DFT results

| Crystal | Symmetry | Case | Theory | Calculated E_gap [eV] | experiment |
|---|---|---|---|---|---|
| monoclinic GdZrF7 | No. 4 | - | HSE06 | 8.45 | - |
| orthorhombic Y2PdSi | No. 38 | - | r2SCAN | 0.00 | - |
| TiTe3 | P21/m | - | HSE12 | 0.00 | - |
| cubic CrRh | No. 221 | - | r²SCAN+SOC | 0.00 | - |
| monoclinic PbCuPuS3 | No. 11 | - | HSE06 | 1.89 | - |
| Ta2AlC MAX phase | P63/mmc | -1.2% biaxial strain in the (10-10) plane | HSE06 | 0.00 | unstrained Ta2AlC (211 MAX phase, P63/mmc): band gap 0 eV (a metal, no gap) |
| Fe2B2O5 | P-1 | - | GW (G0W0 from r²SCAN) | 2.90 | band gap 3.6 eV (absorption edge from diffuse reflectance) |
| W3Mo2Ru5 | P4/mmm | - | r2SCAN | 0.00 | - |
| monoclinic Ca2CeNbO6 | No. 7 | - | r²SCAN+U | 1.31 | - |
| cubic ordered Mg0.75Zn0.25Te | No. 215 | - | HSE06 | 2.82 | - |
| monoclinic Sr4SbPBr2 | No. 10 | - | HSE06 | 1.59 | - |
| tetragonal RbLiMnI4 | No. 82 | - | HSE06 | 4.07 | - |
| M'-type yttrium tantalate | - | - | PBE0 | 6.53 | optical gap 5.1 eV (at an unstated temperature, from absorption and luminescence, on a powder) |
| monoclinic C10H20O2 | No. 4 | - | HSE06 | 7.21 | - |
| monoclinic IrSb2 | No. 14 | - | HSE06 | 0.93 | band gap 0.98 eV (polycrystal, from high-temperature transport measurements) |
| tetragonal MgInAlGeAs4 | No. 82 | - | HSE06 | 1.17 | - |